Simulation summary

Formula; Symmetry; System; measured; Method; Remark; Result
Sn3Pb3SeTe5; #10; Bi atom occupying a Pb lattice site (Bi_Pb) (next to 6 Te), 1 out of 6; -; optB86b-vdW; -; calculated gap between filled and empty levels 0.000 eV
AuAg8Pd2; #12; -; -; r2SCAN; -; "nearest neighbours (Pd–Ag) 2.82 Å; nearest neighbours (Ag–Ag) 2.84 Å; nearest neighbours (Ag–Au) 2.88 Å"
AlCu2Ti; #225; ε_biax = -1% in the (110) plane; unstrained AlCu2Ti (Fm-3m): volume = 13.66 Å³/atom (diffraction); PET-OMAD-S (machine-learned potential); -; volume 13.0 Å³/atom
Ga3PtRu2; #123; neutral Ga-on-Ru antisite (Ga_Ru), supercell size: 24 atoms; -; HSE06; -; density of states within about 0.4 eV of the Fermi level 0.207 states/eV per atom
Cr2AlBa2F11; #145; -; -; r2SCAN+U; -; "electrons per atom (filled shells, Ba 5p) 6.0; band centre from the valence band top (filled shells, Ba 5p) -12.50 eV; electrons per atom (filled shells, Al 3p) 0.5; band centre from the valence band top (filled shells, Al 3p) -6.90 eV; electrons per atom (filled shells, Cr 3d) 4.3; band centre from the valence band top (filled shells, Cr 3d) -1.40 eV"
Ni4Ba3Ge4; #71; -; -; r2SCAN; -; "colour CIELAB (L*) 75; colour CIELAB (a*) 0.00; colour CIELAB (b*) 10; colour CIELAB (C*) 10"
Cr2Ca3O7; #36; -; -; r2SCAN+U shifted to the HSE06 gap; -; "refractive index at 589 nm (along a) 2.66; refractive index at 589 nm (along b) 2.43; refractive index at 589 nm (along c) 2.53"
Nd2LiSi2; #127; -; -; r2SCAN; -; density 4.88 g/cm³
Pmn21 Cu2HgSiS4(010) on Fm-3m CsH(100); -; -; -; r2SCAN+rVV10 with HSE06 band edges; -; "valence offset (film less substrate) -1.03 eV; conduction offset (film less substrate) -2.61 eV"
Zn3MnSc4; #123; -; -; r2SCAN; -; "interband ε2 (0.5 eV) 39; interband ε2 (0.75 eV) 28; interband ε2 (1 eV) 19; interband ε2 (1.25 eV) 15; interband ε2 (1.5 eV) 12; interband ε2 (2 eV) 13"
GaRuFeTi; #119; -; -; r2SCAN; -; resistivity times mean free path along worst axis 173 ×10⁻¹⁶ Ω m²
In4Al4Cr3; #8; -; -; PBEsol; not the ground state; magnetic moment 0.56 μB/atom
Ta2Mg2O7; #12; uniaxially strained by -0.5% along [100]; -; r2SCAN; -; "onset of strong absorption (10 per μm) 5.072 eV; reflectance at 589 nm 10.19 %; refractive index at 589 nm 1.938; extinction coefficient at 589 nm 0.000; refractive index at 193 nm 2.251; extinction coefficient at 193 nm 0.537"
NaGe2N3; #36; -; -; r2SCAN; -; "elastic constant (C11) 307 GPa; elastic constant (C12) 112 GPa; elastic constant (C13) 70.3 GPa; elastic constant (C22) 265 GPa; elastic constant (C23) 74.6 GPa; elastic constant (C33) 292 GPa"
GaInPt; #62; -; -; r2SCAN; -; states at the Fermi level 0.38 per eV per atom
Cu4Hf3Si4; #71; -; -; r2SCAN; -; bulk modulus 164 GPa
Ca4RhPd2; R-3m; -; -; r2SCAN; -; calculated band gap 0.00 eV
C6H8O5; #13; -; -; r2SCAN+D3(BJ); -; calculated smallest direct gap 3.352 eV
6H-BaTcO3; P63/mmc; -; -; r2SCAN and HSE06; -; highest polar longitudinal frequency 731 cm-1
CuH; P63mc; holes; -; r2SCAN + SOC; The undoped crystal's own electrons and holes change the coefficient by 10 μV/K or more up to 10¹⁸ per cm³ at 600 K and up to 10¹⁹ at 900 K, and the second set's often at heavier doping and lower temperature too. Those values hang on the gap, and on giving electrons and holes the same relaxation time. r2SCAN usually makes a gap too narrow. HSE06 gives these bands a gap of 1.46 eV; "highest power factor over relaxation time (300 K) 20 ×10¹⁰ W/(m K² s); highest power factor over relaxation time (600 K) 71 ×10¹⁰ W/(m K² s); highest power factor over relaxation time (900 K) 130 ×10¹⁰ W/(m K² s)"
P6/mmm HfB2(0001) on P-3m1 Pr2O2Se(0001); -; -; -; r2SCAN+rVV10; this method failed a lab check: work of separation; work of separation 2.30 J/m²
AlTi4SiC2; #187; -; -; PET-OMat-S (machine-learned potential); -; volume 13.5 Å³/atom
Zn7MgSe8; #216; -; -; r2SCAN; -; electron effective mass 0.14 m_e
orthorhombic MgSiN2; #33; -; -; r2SCAN; -; volume 10.6 Å³/atom